r2SCANh gives Ba$_4$As$_2$O (Aem2) a calculated E$_g$ of 1.52 eV.
PBEsol predicts that BeZnSeTe (P3m1) (-1.5% biaxial strain in the (0001) plane, other dimensions held) has a calculated E$_g$ of 1.39 eV.
PBEsol gives In$_3$BN$_4$ (P$\bar{4}$3m) a calculated E$_g$ of 0.00 eV.
r2SCAN gives NaNb3Au2 (P4/mmm) a calculated E$_g$ of 0.00 eV.
DD-r2SCANH with spin-orbit coupling predicts that PaYO$_4$ (I4$_1$/amd) has a calculated E$_g$ of 5.05 eV.
r2SCAN gives Li2Sn (P-3m1) a calculated E$_g$ of 0.00 eV.
HSE06@PBE gives AlGaN$_2$ (R3m) (-0.5% [1$\bar{1}$00] uniaxial strain) a calculated E$_g$ of 4.00 eV.
HSE06 predicts that Zr$_2$GaLu$_3$F$_{20}$ (P1) has a calculated E$_g$ of 8.45 eV.
GW (G0W0@PBE) gives ZnMgO$_2$ (R$\bar{3}$m) a calculated E$_g$ of 4.54 eV. As measured, Mg0.5Zn0.5O (alloy) has a band gap of 4.5 eV (film, metastable solid solution).
HSE06 predicts that AlInMgTe$_4$ (I$\bar{4}$) has a calculated E$_g$ of 2.17 eV.
PBE predicts that InRh$_2$Dy (Fm$\bar{3}$m) (remark: 4f levels left out) has a calculated E$_g$ of 0.00 eV.
HSE06 predicts that HgOHF (P2$_1$2$_1$2$_1$) has a calculated E$_g$ of 2.83 eV.
r2SCAN+rVV10 predicts that MgGeI$_4$ (P2$_1$/m) has a calculated E$_g$ of 2.72 eV.
r2SCAN predicts that TiAlCN (R3m) has a calculated E$_g$ of 0.00 eV.
HSE06 predicts that YOF (P-3m1) has a calculated E$_g$ of 6.57 eV. Experimentally, YOF (R-3m) has a band gap of 7.2 eV (powder).
r2SCAN+U gives MnK$_2$Br$_2$F$_4$ (C2/m) a calculated E$_g$ of 1.54 eV.